First-principles data

[r2SCAN+U] CrCaP₂O₇ (P1̄): volume = 11.9 Å³ per atom [experiment: volume 11.85 Å³/atom (diffraction)]
[r2SCAN shifted to the HSE06 gap] terbium(III) selenide (Pnma): refractive index at 589 nm (along a) = 3.26, refractive index at 589 nm (along b) = 3.19, refractive index at 589 nm (along c) = 3.35
[r2SCAN] MgSi5 (P21/m): density = 2.29 g/cm³, energy above competing phases = 68 meV/atom, cohesive energy = 4.16 eV/atom, states at Fermi level = 0.07 per eV per atom
[r2SCAN+U] CoNiF₄ (Cmmm): rms displacement at 298 K (Ni, a) = 0.081 Å, rms displacement at 298 K (Ni, b) = 0.081 Å, rms displacement at 298 K (Ni, c) = 0.070 Å, rms displacement at 298 K (Co, a) = 0.089 Å, rms displacement at 298 K (Co, b) = 0.077 Å, rms displacement at 298 K (Co, c) = 0.069 Å